DFT results

We ran PBEsol on stishovite (SiO2) (P42/mnm) and found that its min. optical phonon freq. at Γ (imag. as negative) is 216.4 cm-1, its average linear thermal expansion coefficient at 300 K is 4.225 ppm/K, its α⊥c(300 K) is 5.427 ppm/K, its linear expansion coefficient α∥c at 300 K is 1.821 ppm/K, its Grüneisen coefficient at a temperature of 300 K is 1.216 and its isobaric heat capacity Cp at T = 300 K is 42.54 J/(mol K). When it is measured, the linear thermal expansion coefficient is 8 10⁻⁶/K (stishovite, along a, 291 to 773 K), the linear thermal expansion coefficient is 4.1 10⁻⁶/K (stishovite, along c, 298 to 673 K), the Grüneisen parameter is 1.2 (stishovite) and the heat capacity is 42.3 J/(mol K) (stishovite).
We ran PET-OMAD-S (machine-learned potential) on BaAlSiH (P3m1) and found that its S_298.15 is 98.12 J/(mol K).
We ran PBEsol on gallium phosphide (GaP) and found that its average linear thermal expansion coefficient at 300 K is 4.881 ppm/K, its Grüneisen coefficient at a temperature of 300 K is 0.702, its isobaric heat capacity Cp at T = 300 K is 43.76 J/(mol K) and its S_298.15 is 52.40 J/(mol K). Experimentally, it has a linear thermal expansion coefficient of 5.3 10⁻⁶/K (cubic), a Grüneisen parameter of 0.76 (high-temperature value, thermal expansion), a heat capacity of 44.2 J/(mol K) (300 K) and a standard entropy of 53.2 J/(mol K) (298 K).
We ran PET-OMAD-S (machine-learned potential) on B1 RbI (at 1 GPa) and found that its average linear thermal expansion coefficient at 300 K is 31.70 ppm/K, its Grüneisen coefficient at a temperature of 300 K is 1.642, its isobaric heat capacity Cp at T = 300 K is 51.78 J/(mol K) and its S_298.15 is 113.74 J/(mol K). Measurements on RbI (Fm-3m) at ambient pressure find a heat capacity of 53.18 J/(mol K) (298 K). Measurements on RbI (NaCl structure, Fm-3m) at ambient pressure find a linear thermal expansion coefficient of 39.7 10⁻⁶/K (298 K, X-ray camera) and a Grüneisen parameter of 1.51 (298 K, thermodynamic). Measurements on RbI (cubic, Fm-3m) at ambient pressure find a standard entropy of 118 J/(mol K) (298 K).
When cubic spinel CaFe2O4 is calculated with a learned potential, harmonic, on a structure that the potential relaxed and DFT didn't, the first phononic band gap edge ratio from a machine-learned interatomic potential (upper/lower, 1 when there is no gap) is 1.03, the vibrational zero-point energy calculated with a machine learning force field is 63.0 meV per atom and the vibrational contribution to the entropy at T = 298 K (ML potential) is 133.0 J/(mol K). Experiment gives CaFe2O4 (Pnma) a standard entropy of 145.7 J/(mol K) (298 K).
We ran self-consistent phonons (a learned potential corrected by r2SCAN+rVV10, on DFT's structure as the potential relaxed it when warm) on Pr3CBr5 (P-1) and found that its onset temperature of phonon stability (SCPH, ML potential corrected to r²SCAN) is 0.0 K, its lowest static phonon frequency among unit-cell-doubling modes at 300 K from SCPH using an r²SCAN-corrected interatomic potential is 20 cm-1, its static-limit frequency of the softest q = 0 optical phonon at 300 K from SCPH with a machine-learned force field corrected to r²SCAN is 41 cm-1, its static frequency of the softest supercell mode at 300 K from SCPH with an r2SCAN-corrected MLIP is 20 cm-1, its S_vib (300 K, SCPH, r2SCAN-corrected MLIP) is 362.7 J/(mol K) and its SCPH phonon free energy at 300 K using a machine-learned potential corrected to r2SCAN is -40.5 meV per atom.
When cesium copper sulfide (CsCu2S2) (I4/mmm) (element: Cu) is calculated with r2SCAN, harmonic, the upper bound over lower bound of the lowest forbidden phonon frequency range (DFT-r2SCAN, 1 if there is none) is 1.7, the vibrational zero-point energy at the r²SCAN level is 27.7 meV per atom, the DFT (r2SCAN) vibrational entropy at T = 298 K is 190.5 J/(mol K), the centroid of the Cu-projected phonon DOS calculated with r2SCAN is 115 cm-1, the r²SCAN average force constant of copper is 60 N/m and the square root of the one-axis MSD of copper atoms at 0 K calculated with the r²SCAN functional is 0.0522 Å.
When CsCl-type ScAg is calculated with PET-OMAD-S (machine-learned potential), the average linear thermal expansion coefficient at 300 K is 15.50 ppm/K, the Grüneisen coefficient at a temperature of 300 K is 1.925, the isobaric heat capacity Cp at T = 300 K is 49.32 J/(mol K) and the S_298.15 is 80.18 J/(mol K).
We ran r2SCAN, harmonic, at constant volume on rubidium potassium niobium oxide (RbKNb2O6) (Cm) and found that its harmonic phonon specific heat Cph at 298 K using the r2SCAN functional is 199 J/(mol K).
When wurtzite MgTe (P63mc) is calculated with PET-OMAD-S (machine-learned potential), the S_298.15 is 78.30 J/(mol K). When MgTe (P63mc) is measured, the standard entropy is 74.5 J/(mol K) (hexagonal, 298 K).
When L21 TiNi2Ga is calculated with PBEsol, the min. optical phonon freq. at Γ (imag. as negative) is 123.1 cm-1, the average linear thermal expansion coefficient at 300 K is 12.03 ppm/K, the Grüneisen coefficient at a temperature of 300 K is 2.074, the isobaric heat capacity Cp at T = 300 K is 97.68 J/(mol K) and the S_298.15 is 129.36 J/(mol K).
When DyAuIn intermetallic (P-62m) is calculated with PBEsol, harmonic, the S_vib (298 K, PBEsol) is 135.3 J/(mol K), the minimum phonon wavenumber over wave vectors that double the unit cell (DFT-PBEsol, negative when imaginary) is 18 cm-1, the highest zone-centre vibrational frequency in PBEsol neglecting LO–TO splitting is 157 cm-1, the ⟨ωph⟩ from PBEsol is 100 cm-1, the harmonic ZPVE at the GGA-PBEsol level is 18.7 meV per atom and the PBEsol first phonon gap edge ratio (upper/lower, 1 if gapless) is 1.